Task: estimate the PBEsol result for MgBeZn2Se4 [C2].
Answer: cell volume per atom 21.8 A^3/atom

Task: estimate the r2SCAN result for Y5MgAg4 [P4/mmm].
Answer: cell volume per atom 24.6 A^3/atom

Task: estimate the r2SCAN result for HfPt<sub>3</sub>Zn<sub>2</sub> [P-3m1].
Answer: cell volume per atom 15.6 A^3/atom

Task: estimate the r2SCAN+rVV10 result for Sr<sub>4</sub>PSe<sub>2</sub>Cl [I4/mmm].
Answer: cell volume per atom 29.8 A^3/atom

Q: What does HSE06 give for orthorhombic RuB<sub>2</sub>?
A: The cell volume per atom is 8.8 A^3/atom.
In the lab, it shows a volume of 8.97 Å³/atom (diffraction).

Task: estimate the PET-MAD (a learned potential that was trained on r2SCAN), at its own relaxed structure and not DFT's result for ZrIrSn [P-62c].
Answer: cell volume per atom 19.2 A^3/atom
When ZrIrSn (P-62m) is measured, the volume is 18.88 Å³/atom (diffraction).

Task: estimate the r2SCAN result for L10 CoPt.
Answer: cell volume per atom 13.3 A^3/atom
Experiment gives it a volume of 13.34 Å³/atom (diffraction).

Q: What does r2SCAN+rVV10 give for Ir2PdSi2 [P4/mbm]?
A: The cell volume per atom is 13.6 A^3/atom.

Q: What does r2SCAN+rVV10 give for C22H24N2O6 [P-1]?
A: The cell volume per atom is 8.1 A^3/atom.

Task: estimate the r2SCAN+rVV10 result for Sr<sub>5</sub>Ca<sub>5</sub>Bi<sub>6</sub> [Amm2].
Answer: cell volume per atom 34.7 A^3/atom

Q: What does MS0 give for Cd<sub>3</sub>Pt<sub>2</sub>Au [P4/mmm]?
A: The cell volume per atom is 17.2 A^3/atom.

Task: estimate the r2SCAN+rVV10 result for Rb<sub>4</sub>Ce<sub>3</sub>ScSe<sub>8</sub> [R-3m].
Answer: cell volume per atom 31.5 A^3/atom

Q: What does HSE06 give for Cr<sub>3</sub>W<sub>6</sub>Mo<sub>2</sub> [C2/m]?
A: The cell volume per atom is 14.7 A^3/atom.

Task: estimate the r2SCAN result for LaAuO [P4/nmm].
Answer: cell volume per atom 20.7 A^3/atom

Q: What does r2SCAN give for Hf2Ru5GaSi2 [P4/mbm]?
A: The cell volume per atom is 14.8 A^3/atom.

Task: estimate the r2SCAN result for PdSbO<sub>4</sub> [Cmmm].
Answer: cell volume per atom 11.6 A^3/atom

Q: What does r2SCAN give for NiVO<sub>3</sub> [R-3]?
A: The cell volume per atom is 9.6 A^3/atom.

Q: What does PBEsol give for Y<sub>2</sub>CSe [P6<sub>3</sub>/mmc]?
A: The cell volume per atom is 19.7 A^3/atom.

Task: estimate the AM05 result for ScCdInO<sub>4</sub> [R3m].
Answer: cell volume per atom 13.9 A^3/atom

Q: What does r2SCAN+rVV10 give for TaNb<sub>2</sub>Se<sub>5</sub> [P6<sub>3</sub>/mmc]?
A: The cell volume per atom is 21.1 A^3/atom.

Task: estimate the PBEsol result for SnGe<sub>2</sub>Se<sub>2</sub>Te [Cmc2<sub>1</sub>].
Answer: cell volume per atom 26.4 A^3/atom

Task: estimate the r2SCAN+rVV10 result for YCoBN [P4/nmm].
Answer: cell volume per atom 11.1 A^3/atom

Q: What does r2SCAN give for CuZn<sub>6</sub>Ga [P4/mmm]?
A: The cell volume per atom is 14.1 A^3/atom.

Task: estimate the r2SCAN result for HoAu [Cmcm].
Answer: cell volume per atom 23.1 A^3/atom
In the lab, HoAu (Pm-3m) shows a volume of 22.20 Å³/atom (diffraction).

Task: estimate the r2SCAN result for CaIr3 [R-3m].
Answer: cell volume per atom 17.6 A^3/atom

Q: What does r2SCAN+rVV10 give for Rb3U2TiTe6 [C2/m]?
A: The cell volume per atom is 36.4 A^3/atom.

Q: What does r2SCAN give for Gd<sub>3</sub>(BO<sub>3</sub>)<sub>2</sub>F<sub>3</sub> [C2/c]?
A: The cell volume per atom is 11.6 A^3/atom.

Task: estimate the r2SCAN result for B3 BeS.
Answer: cell volume per atom 14.4 A^3/atom

Q: What does HSE06 give for In<sub>2</sub>GaBP<sub>4</sub> [P1]?
A: The cell volume per atom is 20.2 A^3/atom.

Q: What does SOGGA11 give for Lu2Pd5B4 [Fmmm]?
A: The cell volume per atom is 13.9 A^3/atom.

Task: estimate the r2SCAN result for NaAgCdS2 [P3m1].
Answer: cell volume per atom 21.7 A^3/atom

Task: estimate the SCAN result for HfNiCuAl [F-43m].
Answer: cell volume per atom 13.9 A^3/atom